DFT results

Compound	Space group	System	Method	Remark	Result	experiment
Rb4PbU3S12	Im-3m	-	r2SCAN+rVV10	-	energy above the ground-state hull 68 meV per atom; energy of cohesion 4.42 eV/atom; volumetric mass density 4.85 g/cm3; ΔHf (incl. SOC) -1.364 eV/atom	-
cubic strontium fluoride	Fm-3m, #225	-	PBE	-	formation enthalpy -3.9 eV/atom	formation enthalpy = -289 kcal/mol (298 K)
PbHF3	P21/m	-	r2SCAN shifted to the HSE06 gap+SOC	-	refractive index n for 589 nm light polarised at 26° to the c axis 1.76; index of refraction along b at a wavelength of 589 nm 1.78; index of refraction at 589 nm along a principal axis tilted 13° from a 1.82	-
ZrCo2Ni	P4/mmm, #123	-	r2SCAN	-	calculated band gap 0.0 eV	-
CuSn2TeS3	R-3m, #166	-	r2SCAN+rVV10	-	calculated band gap 0.2 eV	-
TiAl3-type TaPd3	-	-	HSEsol	-	formation enthalpy -0.6 eV/atom	formation enthalpy = -144.4 kJ/mol (direct synthesis calorimetry at 1473 K)
amorphous Ge0.16As0.06Sb0.1S0.68	-	-	r2SCAN+rVV10	a learned potential made the glass; this method failed its lab check; its conductivities tend to be low	thermal conductivity (Allen-Feldman, 300 K) 0.171 W/m·K; Dth at 300 K 0.129 mm²/s	-
niobium dioxide (NbO2)	P21/c, #14	T = 300 K	r2SCAN	-	cubic anharmonic force as a percentage of the harmonic force at classical thermal displacements 16; percentage contribution of four-phonon processes to the scattering of heat-carrying phonons 3; coherence contribution to lattice thermal conductivity in percent 5	-
Au(001) on top of VSi2(0001)	-	-	r2SCAN+rVV10	-	ideal work of separation 2.64 J/m^2; work of adhesion (limited to the metal's work of cohesion) 2.64 J/m^2; interfacial separation 2.07 Å	-
Y6CrSi2S14	P1, #1	T = 300 K	r2SCAN	-	cubic anharmonic force as a percentage of the harmonic force at classical thermal displacements 16; percentage contribution of four-phonon processes to the scattering of heat-carrying phonons 6; coherence contribution to lattice thermal conductivity in percent 17	-
Ag2VO3F	P21/c, #14	-	r2SCAN	-	modulus of elasticity in shear 16.9 GPa; modulus of elasticity in tension 47.2 GPa; negative ratio of transverse to axial strain 0.40; volumetric mass density 6.09 g/cm3; modulus of hydrostatic compression 73.7 GPa; universal anisotropy 0.61	-
Sr2Mg6Al3	P-62m, #189	-	r2SCAN	-	real dielectric function ε1(633 nm) -6.3; imaginary part of the dielectric function at 633 nm 15	-